{"formula": "monoclinic Se2 Sn3 Te4 Zn3", "sg": "C2/m", "xc": "PET-MAD-S 1.6 (machine-learned potential)", "remark": "doubtful: it relaxed to a cell whose proportions differ from the given one's by over 8%", "bulk modulus [GPa]": 30}
{"formula": "Nb2CoPd5", "sg": "P-4m2", "xc": "DFT-r2SCAN", "bulk modulus [GPa]": 206}
{"formula": "triclinic Ag2 Mg13", "sg": "P-1", "xc": "DFT-r2SCAN", "bulk modulus [GPa]": 43}
{"formula": "monoclinic Mo1 Ta1 Ti1", "sg": "C2/m", "xc": "DFT-r2SCAN", "bulk modulus [GPa]": 190}
{"formula": "Bi2Cu2O2TeS", "sg": "P4mm", "xc": "DFT-r2SCAN", "bulk modulus [GPa]": 80}
{"formula": "cubic Kr", "sg": "Fm-3m", "xc": "r2SCAN+D3(BJ)", "bulk modulus [GPa]": 3, "observed": "Kr (solid, Fm-3m): bulk modulus 3.34 GPa (4 K, piston-cylinder compression)"}
{"formula": "monoclinic Te3 Th1", "sg": "P21/m", "xc": "r2SCAN+rVV10", "bulk modulus [GPa]": 27}
{"formula": "orthorhombic Al3 Ga1 N2 P2", "sg": "Cmm2", "xc": "DFT-HSE06", "bulk modulus [GPa]": 129}
{"formula": "2H-GaS", "xc": "r2SCAN+D4", "bulk modulus [GPa]": 34, "observed": "bulk modulus 37 GPa"}
{"formula": "trigonal B2 Ba1 F2 O6 Zn3", "sg": "P-3", "xc": "DFT-r2SCAN", "bulk modulus [GPa]": 94}
{"formula": "Re2C", "sg": "P63/mmc", "xc": "DFT-PBE", "bulk modulus [GPa]": 402, "observed": "bulk modulus 375 GPa (single crystal, single-crystal XRD under compression)"}
{"formula": "cubic Mo1 Ti2 Zn1", "sg": "Fm-3m", "xc": "DFT-r2SCAN", "bulk modulus [GPa]": 155}
{"formula": "SrLa2Sc2O7", "sg": "I4/mmm", "xc": "DFT-r2SCAN", "bulk modulus [GPa]": 148}
{"formula": "triclinic Cs2 Li2 O4 Si1", "sg": "P-1", "xc": "DFT-r2SCAN", "bulk modulus [GPa]": 44}
{"formula": "rhombohedral As4 Ga4 In1 P1", "sg": "R3m", "xc": "PET-OMAD-S+D3(BJ) (machine-learned potential)", "bulk modulus [GPa]": 68}
{"formula": "rhombohedral In2 Se5 Zn2", "sg": "R3m", "xc": "r2SCAN+rVV10", "bulk modulus [GPa]": 52}
{"formula": "Sr8Ni", "sg": "Fm-3m", "xc": "DFT-r2SCAN", "bulk modulus [GPa]": 13}
{"formula": "Y6Bi2As3Te", "sg": "C2/m", "xc": "r2SCAN+rVV10", "bulk modulus [GPa]": 73}
{"formula": "MgS", "sg": "F-43m", "xc": "r2SCAN+rVV10", "bulk modulus [GPa]": 61, "observed": "MgS (Fm-3m): bulk modulus 78.9 GPa"}
{"formula": "monoclinic Fe5 Sn1", "sg": "C2/m", "xc": "DFT-PBEsol", "bulk modulus [GPa]": 173}
{"formula": "tetragonal Hf1 Te1 W1", "sg": "P4/nmm", "xc": "r2SCAN+rVV10", "bulk modulus [GPa]": 75}
{"formula": "VS", "sg": "P63/mmc", "xc": "DFT-r2SCAN", "bulk modulus [GPa]": 97}
{"formula": "dolomite CaMg(CO3)2", "sg": "R-3", "xc": "DFT-r2SCAN", "bulk modulus [GPa]": 99, "observed": "bulk modulus 94.9 GPa (dolomite, isotropic polycrystal average)"}
{"formula": "hexagonal Cl1 Li1", "sg": "P63mc", "xc": "r2SCAN+rVV10", "bulk modulus [GPa]": 28, "observed": "Cl1 Li1 (NaCl structure, Fm-3m): bulk modulus 29.7 GPa (298 K, adiabatic)"}
{"formula": "Ti2Co3Al", "sg": "Cmmm", "xc": "DFT-r2SCAN", "bulk modulus [GPa]": 172}
{"formula": "monoclinic Ge3 Se4", "sg": "C2/m", "xc": "r2SCAN+rVV10", "bulk modulus [GPa]": 56}
{"formula": "hexagonal Sb1 Sc2 Te1", "sg": "P63/mmc", "xc": "r2SCAN+rVV10", "bulk modulus [GPa]": 72}
{"formula": "ZnIn2SnO6", "sg": "R3", "xc": "DFT-r2SCAN", "bulk modulus [GPa]": 166}
{"formula": "tetragonal C1 Si6 Sn1", "sg": "P-42m", "xc": "PET-OMAD-S (machine-learned potential)", "bulk modulus [GPa]": 95}
{"formula": "hexagonal Ir1 Ru1", "sg": "P-6m2", "xc": "DFT-r2SCAN", "bulk modulus [GPa]": 361}
{"formula": "Ca5B3N6", "sg": "Im-3m", "xc": "DFT-r2SCAN", "bulk modulus [GPa]": 96}
{"formula": "monoclinic Hf1 Se1 Te1 Zr1", "sg": "Pm", "case": "1 + 1 superlattice", "xc": "MACE-MPA-0 (machine-learned potential)", "bulk modulus [GPa]": 96}